{"formula": "CdSnAs₂", "sg": "P4̄m2, No. 115", "xc": "r2SCAN+rVV10", "formation energy [eV per atom]": -0.16, "expt.": "CdSnAs2 (I-42d): formation enthalpy = -60.7 kJ/mol"}
{"formula": "Ni₄S", "sg": "P4̄2₁c, No. 114", "xc": "DFT (r2SCAN)", "abs(CQ) for S [MHz]": 1.69, "highest nuclear quadrupole resonance frequency of sulfur [MHz]": 0.844}
{"formula": "TlCuO", "sg": "Pnma, No. 62", "xc": "r2SCANh", "calculated band gap [eV]": 1.48}
{"formula": "Ba₄BiSbO", "sg": "I4mm, No. 107", "xc": "r2SCAN + SOC", "remark": "The undoped crystal's own electrons and holes change the coefficient by 10 μV/K or more up to 10¹⁹ per cm³ at 900 K, and the second set's often at heavier doping and lower temperature too. Those values hang on the gap, and on giving electrons and holes the same relaxation time. r2SCAN usually makes a gap too narrow. HSE06 gives these bands a gap of 0.70 eV", "thermoelectric power of the undoped crystal parallel to the a axis at room temperature [uV/K]": 21, "thermoelectric power of the undoped crystal parallel to the a axis at 900 K [uV/K]": -18, "Seebeck coefficient Sc of the undoped material at room temperature [uV/K]": -400, "Seebeck coefficient Sc of the undoped material at 600 K [uV/K]": -333, "Seebeck coefficient Sc of the undoped material at 900 K [uV/K]": -289}
{"formula": "Lu₂TaNbO₈", "sg": "P1̄, No. 2", "xc": "HSE06+BSE", "remark": "doubtful", "binding energy E_bind of the lowest momentum-direct exciton [eV]": 1.035, "refractive index at λ = 589 nm from the Bethe–Salpeter equation": 2.229}
{"formula": "TlAg5Te4", "sg": "Immm", "xc": "r2SCAN+rVV10", "average imaginary part of the interband relative permittivity (800–2500 nm)": 15}
{"formula": "orthorhombic-I HfO₂", "xc": "DFT (r2SCAN)", "incompressibility [GPa]": 240, "expt.": "bulk modulus = 220 GPa (at room temperature, by x-ray diffraction under pressure)"}
{"formula": "BaCdSbF", "sg": "P4/nmm", "xc": "hybrid DFT (HSE06)", "calculated lowest direct bandgap [eV]": 0.87}
{"formula": "Cs₂Ag₂BaCl₆", "sg": "C2/m, No. 12", "xc": "r2SCAN+rVV10", "zz component of the Cs electric-field-gradient tensor in its principal axis system [×10²¹ V/m²]": -0.81, "asymmetry parameter of the electric field gradient at Cs": 0.62, "abs(CQ) for Cs [MHz]": 0.067, "highest nuclear quadrupole resonance frequency of cesium [MHz]": 0.014, "zz component of the Ag electric-field-gradient tensor in its principal axis system [×10²¹ V/m²]": 12.7, "asymmetry parameter of the electric field gradient at Ag": 0.63}
{"formula": "Sr₃Au₂In", "sg": "P4/mmm, No. 123", "xc": "DFT (r2SCAN)", "V/N [Å³ per atom]": 29.5}
{"formula": "SrRu₂B₂", "sg": "I4/mmm, No. 139", "xc": "DFT (r2SCAN)", "average imaginary part of the interband relative permittivity (800–2500 nm)": 11}
{"formula": "ernstburkeite (C₂H₃₀MgO₁₈S₂)", "xc": "r2SCAN+rVV10", "ΔE_hull [meV atom⁻¹]": 37, "cohesion energy [eV per atom]": 3.81, "D_calc [g cm⁻³]": 1.45}
{"formula": "interface between largely disordered Ca₃Zr and HfSiO₄, interfacial oxygen 4.5 nm⁻²", "xc": "r2SCAN with HSE06 band edges", "remark": "a learned potential made the glass; doubtful", "barrier height ΦBp [eV]": 5.045}
{"formula": "C12H17AlK4O18", "sg": "P-1", "xc": "DFT (r2SCAN)", "non-SOC r2SCAN band gap [eV]": 4.89}
{"formula": "Ba3Sn2As4", "sg": "P21/c", "case": "119Sn Mössbauer spectrum", "xc": "r2SCAN+rVV10", "mean IS (vs. CaSnO₃ or SnO₂) [mm/s]": 1.87}
{"formula": "MgV₅Ru₆", "sg": "Immm, No. 71", "xc": "DFT (r2SCAN)", "ρ × λ (worst axis) [×10⁻¹⁶ Ω m²]": 13.3, "current spin polarization [%]": 17}